DFT results

Crystal, Space group, Case, Theory, Remark, Result, measured
hexagonal CuIr, #187, -, PBEsol, -, theoretical band gap 0.00 eV, -
C15 ZrZn2, Fd-3m, -, r2SCAN, doubtful, resistivity at 300 K 89.1 μΩ cm, -
hexagonal potassium hexafluorosilicate, -, -, HSE06, -, theoretical least direct gap 9.97 eV, "K2SiF6 (Fm-3m): optical gap 9.6 eV (powder, 7.3 K, exciton peak in synchrotron VUV luminescence excitation spectrum)"
ordered MoS0.5Se1.5, -, 2D form, PBEsol, doubtful, ionization potential 5.32 eV, -